formula; space group; system; method; remark; result; experiment
KNaB2O4; R3; -; r2SCAN; -; "density 2.44 g/cm³; energy above competing phases 27 meV/atom; cohesive energy 5.61 eV/atom"; -
Hf2CS2; P-3m1; -; r2SCAN+rVV10; -; net magnetic moment 0.0 μB/atom; -
CaPdN; P4/mmm; -; a learned potential, harmonic, on a structure that the potential relaxed and DFT didn't; -; "lowest optical phonon at Γ (negative if imaginary) by a learned potential 168 cm⁻¹; highest phonon at Γ without the LO shift by a learned potential 768 cm⁻¹; lowest phonon among the waves that double the cell (negative if imaginary) by a learned potential 76 cm⁻¹; most imaginary phonon (negative, or 0 if there is none) by a learned potential 0 cm⁻¹; top of the phonon spectrum by a learned potential 772 cm⁻¹; mean phonon frequency by a learned potential 277 cm⁻¹"; -
zinc-blende AlP; F-43m; -; PBEsol+D3(BJ); -; volume 20 Å³/atom; -
Mg2NiZn3; P63/mmc; -; r2SCAN; -; "density 5.59 g/cm³; cohesive energy 2.31 eV/atom; states at Fermi level 0.29 per eV per atom"; -
CoI2; R-3m; -; r2SCAN+rVV10; -; formation energy -0.2 eV/atom; CoI2 (P-3m1): formation enthalpy = -22.2 kcal/mol (298 K)
CoCr2O5; C2/c; -; PBE; -; formation energy -1.6 eV/atom; -
Tl2CdF4; Pnnm; -; r2SCAN; -; net magnetic moment 0.0 μB/atom; -
KLaC2O6; Pmn21; (100) facet, 5.1 Å slab; PBEsol; -; "mean distance to the nearest neighbour 1.514 Å; distance between the film's outermost nuclei 4.573 Å; shortest distance between two atoms 1.234 Å"; -
BiF3; P63/mmc; -; r2SCAN; -; volume 13 Å³/atom; BiF3 (Fm-3m): volume = 12.09 Å³/atom (295 K, diffraction)
alpha-NiS; P63/mmc; (10-10) surface, 6.0 Å film; LDA; -; work function 5.4 eV; -
LiCu3Zn2; P-3m1; -; PET-OMAD, quasi-harmonic to first order, on a structure that the potential relaxed and DFT didn't; -; "mean linear thermal expansion at 300 K by a learned potential 22.2 10⁻⁶/K; thermal expansion along a at 300 K by a learned potential 23.4 10⁻⁶/K; thermal expansion along b at 300 K by a learned potential 23.4 10⁻⁶/K; thermal expansion along c at 300 K by a learned potential 19.8 10⁻⁶/K"; -
KNiO2; I-42d; -; r2SCAN; -; "density 3.66 g/cm³; cohesive energy 4.07 eV/atom"; -
TlCrCl3; Cmcm; -; PBE; -; "largest atomic moment 3.25 μB; magnetisation 0.00 T; lead of parallel spins over the best other order -102 meV per magnetic atom"; -
Ga2ICl7; C2; -; r2SCAN+D4; -; density 2.50 g/cm³; -
Tm2S3; Pnma; -; r2SCAN; -; "density 6.98 g/cm³; energy above competing phases 35 meV/atom"; density = 6.83 g/cm³ (III, Sb2S3 type, single crystal, directly measured density)
Janus SnSSe; P3m1; -; PET-OMat-S+D3(BJ) (machine-learned potential); -; lowest optical phonon at the zone centre (negative if imaginary) 141.1 cm⁻¹; -
Rb4Br3F; Pm-3m; -; revPBE; -; volume 40 Å³/atom; -
FeTiO(PO4); C2/c; -; r2SCAN+U; -; "density 3.85 g/cm³; energy above competing phases 20 meV/atom"; -
SrPbO3; R3c; -; r2SCAN, of the electrons alone, at long wavelengths; -; "refractive index 2.397; birefringence 0.010"; -
EuH4B2O2; P1; -; r2SCAN; -; net magnetic moment 0.8 μB/atom; -
ErMoC2; Pnma; -; r2SCAN; -; "shear modulus 117 GPa; Young's modulus 296 GPa"; -
Tl2AgScCl6; C2/m; -; r2SCAN+rVV10; -; "density 4.91 g/cm³; energy above competing phases 1 meV/atom; cohesive energy 3.65 eV/atom"; -
CaRu3C; Pm-3m; -; r2SCAN; -; "density 8.38 g/cm³; cohesive energy 5.56 eV/atom; states at Fermi level 0.98 per eV per atom"; -
Sr2HfTiO6; P4/mmm; -; TPSS; -; volume 13 Å³/atom; -
Al4AsP3; P-43m; -; PET-OMAD-S (machine-learned potential); -; "shear modulus (Hill average) 40.53 GPa; Young's modulus (Hill average) 103.7 GPa; highest zone-centre vibration of the computed cell 419.9 cm⁻¹; energy of mixing from AlAs and AlP in the F-43m structure 4.045 meV/atom; Poisson's ratio (Hill average) 0.280; Vickers hardness (empirical estimate) 6.119 GPa"; -
Cd3SiS; P3m1; -; PBEsol; -; computed band gap 0.0 eV; -
Y3InN; Pm-3m; -; r2SCAN; -; volume 22 Å³/atom; -
LiBiO3; R-3; neutral V_O defect; r2SCAN; -; change of the net moment by a vacancy 0.00 μB; -
BPO4; P-43n; -; DD-RSH-CAM; -; computed excess of the least direct gap over the band gap by DD-RSH-CAM 0.00 eV; -
anti-CdI2-type Ta2C; -; at p = 3 GPa; PBEsol; doubtful; Drude plasma energy (along c) 3.864 eV; -
RbAs; P21/c; -; r2SCAN; -; computed band gap 0.9 eV; -